Calculated properties

compound & space group & case & experiment & method & result \\
\hline
ML WSi2N4/Ta2Se & - & - & - & r2SCAN+rVV10 & work per unit area to rigidly separate the interface 0.347 J/m^2; out-of-plane spacing between the 2D layer and the electrode 3.28 angstrom; work function Φ of the contact 3.82 eV; shift of the vacuum level caused by the 2D overlayer -0.0792 eV \\
YPt3Si2 & C2/m & - & - & r2SCAN meta-GGA & average Y Bader charge 1.85 e; average Pt Bader charge -1.26 e; average Si Bader charge 0.97 e \\
AgInSn2Se6 & C2/c & - & - & r2SCAN+rVV10 & E_hull 108 meV/atom; atomisation energy per atom 3.25 eV/atom; theoretical density 5.42 g/cc; heat of formation with spin-orbit effects included -0.355 eV/atom \\
Hf5TaSi4 & P4/m & - & - & r2SCAN meta-GGA & Hf 5d projected DOS at the Fermi level (states/eV per Hf atom) 0.71; Ta 5d projected DOS at the Fermi level (states/eV per Ta atom) 0.80; Si 3p projected DOS at the Fermi level (states/eV per Si atom) 0.087 \\
SrAuBi & P-6m2 & - & - & HSE06 hybrid DFT & calculated E_gap 0.00 eV \\
Zr3Cu4Ge6 & I4/mmm & - & - & r2SCAN meta-GGA & shear modulus 74 GPa; modulus of elasticity in tension 187 GPa \\
PbO & Aem2 & - & - & r2SCAN+rVV10 and r2SCAN & strongest IR peak position 33 1/cm; intensity of the strongest infrared line 799 km/mol; total infrared absorption intensity 1905 km/mol; highest longitudinal-optic (LO) polar mode frequency 533 1/cm \\
Sr2Ir3CuGa4 & P-4m2 & - & - & r2SCAN meta-GGA & optical reflectivity R at 450 nm 55 %; optical reflectivity R at 550 nm 57 %; optical reflectivity R at 633 nm 58 %; optical reflectivity R at 650 nm 59 % \\
Ni2SnSb & P-6m2 & +2.25% biaxial strain in the (11-20) plane & - & PBEsol+DMFT & long-time d-shell moment in the paramagnet (maximum over sites) 0.058 μ_B; largest equal-time local magnetic moment of any d shell 0.964 μ_B; quasiparticle mass renormalization 1.245 \\
ordered BeSiP1.5As0.5 & P1 & P1 ordered phase, 58% dissimilar pairs & - & DFT (PBEsol) & direction-averaged hole mass mh (harmonic mean) 0.312 m0; energy relative to the ordered C2 structure 37.74 meV/atom \\
ordered TlAuSe1.5S0.5 & Amm2 & - & - & HSE06 hybrid DFT & volume per atom 27.8 Å³ per atom \\
SrBi3 & Pm-3m & - & band gap 0 eV (a metal, no gap) & r2SCAN+rVV10 & calculated E_gap 0.00 eV \\
Gd2O3 & Ia-3 & - & volume 15.70 Å³/atom (diffraction) & PBE0 & volume per atom 15.8 Å³ per atom \\
Ba3ScTe5 & P6_3/mcm & (10-11) surface, terminated by a half-occupied layer of BaTe, with Te beneath & - & r2SCAN+rVV10 & mean in-plane tensile surface stress 0.0 N/m \\
Ti2RuMoN2 & Imm2 & - & - & PET-OMAD-S (machine-learned potential) & lowest zone-center optical phonon frequency (negative if imaginary) 162.5 1/cm \\
Al2B5N4As3 & Imm2 & - & - & DFT (PBEsol) & DOS within ~0.4 eV of EF 0.141 states/eV per atom \\